The measured first ionisation energy of lead (Pb) is 7.42 eV.

The element uranium (U) has a first ionisation energy of 6.19 eV.

Tables give the first ionisation energy of bromine (Br) as 11.81 eV.

What is the first ionisation energy of neptunium (Np)? It is 6.27 eV.